Computed values

Task: estimate the DFT-PBEsol result for tetragonal Nb$_{2}$FeIr$_{2}$CoAl$_{2}$ (P$\bar{4}$m2, tetragonal).
Answer: total magnetic moment per atom 0.36 Bohr magnetons per atom

Task: estimate the DFT (r2SCAN) result for orthorhombic Ca$_{3}$ZnGa$_{2}$ (Cmmm, orthorhombic).
Answer: N(E$_{F}$) 0.49 per eV per atom

Task: estimate the DFT (r2SCAN) result for tetragonal MnRh$_{2}$Ir$_{5}$ (I4/mmm, tetragonal).
Answer: bulk modulus B 305 GPa

Task: estimate the DFT (r2SCAN) result for tetragonal Mg$_{3}$CuAu$_{4}$ (P4/mmm, tetragonal).
Answer: bulk modulus B 104 GPa

Q: What does DFT (r2SCAN) give for orthorhombic HoPtGe (Pnma, orthorhombic)?
A: The reflectance (λ = 450 nm) is 38 %, the reflectance (λ = 550 nm) is 44 %, the reflectance (λ = 633 nm) is 43 % and the reflectance (λ = 650 nm) is 43 %.

Q: What does DFT (r2SCAN) give for La2Pt4Ga3Sn (P-4m2)?
A: The enthalpy of formation is -1.05 eV per atom.

Task: estimate the hybrid DFT (HSE06) result for stannite Cu$_{2}$CdSiTe$_{4}$ (I$\bar{4}$2m, tetragonal).
Answer: conduction-band effective mass 0.12 m_e

Q: What does r²SCAN+rVV10 give for K2Cu2Te5 (Cmcm)?
A: The Cu 3d partial density of states at the Fermi level per eV per Cu atom is 0.069, the Te 5s partial density of states at the Fermi level per eV per Te atom is 0.003 and the Te 5p partial density of states at the Fermi level per eV per Te atom is 0.095.

Q: What does rSCAN give for Ti2WAl2 (C2/m) (+2.4% biaxial strain in the (001) plane, other dimensions held)?
A: The calculated bandgap energy is 0.00 eV.

Task: estimate the r²SCAN with HSE06 band edges result for a B vacancy in β-SiB$_{3}$ (site 8h at 0 0.07 0.73) (remark: further charges may be stable).
Answer: transition level ε(1+/1-) measured from the VBM 0.46 eV and transition level ε(1+/1-) measured down from the CBM 1.72 eV

Q: What does DFT (r2SCAN) give for the (001) surface of LiCaPbInSe4 (Imma)?
A: The γ$_{surf}$ is 0.36 J m⁻².

Task: estimate the r²SCAN+rVV10 with HSE06 band edges result for Se at the Br position in rhombohedral ZrNBr (R$\bar{3}$m, rhombohedral) (remark: further charges may be stable).
Answer: number of unpaired spins in charge state 0 1 and number of unpaired spins in charge state -1 0.00

Q: What does r²SCAN+rVV10 give for monoclinic CH$_{4}$FMgNa$_{3}$O$_{7}$P$_{2}$ (P2$_{1}$/m, monoclinic)?
A: The B/G is 2.14, the speed of longitudinal sound waves is 5.96 km/s, the shear sound velocity is 3.19 km/s, the mean acoustic wave velocity is 3.57 km/s, the Debye temperature T$_{D}$ is 486 K and the theoretical minimum κ$_{L}$ is 1.4 W/(m·K).

Q: What does r²SCAN+rVV10 shifted to the HSE06 gap give for NpCl2F2 (P-1)?
A: The refractive index extrapolated to infinite wavelength is 1.78, the optical permittivity ε$_{opt}$ is 3.16, the 589 nm refractive index is 1.81, the long-wavelength Δn is 0.275, the optical birefringence at 589 nm is 0.309 and the Abbe no. is 29.

Task: estimate the r²SCAN+rVV10 result for amorphous Si83N10H7 at 2.191 g/cm³ (remark: a learned potential made the glass).
Answer: pressure in the simulation cell -2.9 GPa

Q: What does vdW-DF-C09 give for GaNbO4 (C2/m)?
A: The calculated minimum direct band gap is 3.751 eV.

Task: estimate the r²SCAN+rVV10 result for Ca$_{4}$Bi$_{2}$O (001) covered by Re (0001) (remark: this method failed a lab check: work of separation).
Answer: ideal work of separation (W$_{sep}$) 1.69 J m⁻²

Task: estimate the r²SCAN+rVV10 result for amorphous Zr66Sr18Al16 oxide (remark: a learned potential made the glass; this method failed its lab check; its conductivities tend to be low).
Answer: 600 K thermal conductivity by the Allen-Feldman (AF) method 1.05 W/(m·K)

Task: estimate the r²SCAN+rVV10 result for ScPuBr5 (P21/m).
Answer: volume per atom 28.2 Å³/atom

Task: estimate the hybrid DFT (HSE06) result for Tl2InP2S7 (C2/m).
Answer: calculated E$_{g}$ (direct) 2.69 eV, calculated band gap including spin-orbit coupling 2.57 eV and calculated SOC-corrected minimum direct gap 2.65 eV

Task: estimate the G0W0+BSE result for tetragonal SiBr$_{4}$ (I$\bar{4}$2m, tetragonal) (at 1 GPa).
Answer: ground-state direct-exciton binding energy 1.641 eV, optical gap (lowest bright exciton) 5.871 eV and refractive index n at 589 nm with electron-hole interaction 1.854

Q: What does r²SCAN+rVV10 give for orthorhombic KCeUS$_{4}$ (Imma, orthorhombic)?
A: The enthalpy of formation is -1.92 eV per atom.

Q: What does r²SCAN with spin–orbit coupling give for electrons as charge carriers in orthorhombic Rb$_{3}$IO$_{5}$ (Cmcm, orthorhombic)?
A: The S at carrier concentration 1e+18 cm⁻³ and T = 600 K is -520 μV/K, the S at carrier concentration 1e+19 cm⁻³ and T = 600 K is -323 μV/K, the S at carrier concentration 1e+20 cm⁻³ and T = 600 K is -145 μV/K and the S at carrier concentration 1e+21 cm⁻³ and T = 600 K is -35 μV/K.

Q: What does DFT (r2SCAN) give for hexagonal YPt$_{4}$B (P6/mmm, hexagonal)?
A: The stiffness coefficient c$_{11}$ is 314 GPa, the stiffness coefficient c$_{12}$ is 144 GPa, the stiffness coefficient c$_{13}$ is 140 GPa, the stiffness coefficient c$_{33}$ is 351 GPa and the stiffness coefficient c$_{44}$ is 48.4 GPa.

Q: What does DFT (r2SCAN) give for rhombohedral IrPt (R$\bar{3}$m, rhombohedral)?
A: The bulk modulus B is 316 GPa.
Experiment gives Ir0.5Pt0.5 (fcc solid solution, Fm-3m) a bulk modulus of 321 GPa (300 K, synchrotron XRD in diamond anvil cell).

Q: What does hybrid DFT (HSE06) give for cubic Mg$_{6}$SnO$_{8}$ (Fm$\bar{3}$m, cubic)?
A: The optical permittivity ε$_{opt}$ is 3.03, the optical refractive index is 1.74, the refractive index anisotropy (Δn) is 0.000, the sub-gap reflectivity R is 0.073 and the electronic polarizability is 15.0 Å³ per formula unit.

Task: estimate the DFT (r2SCAN) result for monoclinic Sb$_{3}$O(PO$_{4}$)$_{3}$ (P2$_{1}$/m, monoclinic).
Answer: n(Sb 5s) per atom summed over filled states 1.4, Sb 5s-band center vs. VBM (occupied states) -7.23 eV, n(Sb 5p) per atom summed over filled states 1.2, Sb 5p-band center vs. VBM (occupied states) -6.13 eV, n(P 3p) per atom summed over filled states 1.1 and P 3p-band center vs. VBM (occupied states) -6.46 eV

Q: What does r²SCAN+rVV10 give for rhombohedral TlGdS$_{2}$ (R$\bar{3}$m, rhombohedral)?
A: The ⟨V$_{Bader}$⟩(Tl) is 29.7 Å3, the ⟨V$_{Bader}$⟩(Gd) is 16.7 Å3 and the ⟨V$_{Bader}$⟩(S) is 29.4 Å3.

Task: estimate the DFT (r2SCAN) result for orthorhombic SrNiSn$_{3}$ (Pmn2$_{1}$, orthorhombic).
Answer: density of states at the Fermi level with spin-orbit coupling 0.35 per eV per atom

Q: What does DFT (r2SCAN) give for B1 ZrN (-0.8% biaxial strain in the (110) plane)?
A: The volume per atom is 11.9 Å³/atom.
In the lab, unstrained ZrN (Fm-3m) shows a volume of 11.99 Å³/atom (diffraction).

Task: estimate the hybrid DFT (HSE06) result for tetragonal CsPO$_{2}$N$_{2}$H$_{4}$ (P4$_{3}$2$_{1}$2, tetragonal).
Answer: optical permittivity ε$_{opt}$ 2.51, optical refractive index 1.58, refractive index anisotropy (Δn) 0.011, sub-gap reflectivity R 0.051 and electronic polarizability 9.69 Å³ per formula unit

Q: What does DFT (r2SCAN) give for a neutral Ga vacancy in D019 Fe$_{3}$Ga (P6$_{3}$/mmc, hexagonal) (Ga-rich)?
A: The defect formation energy is 2.55 eV.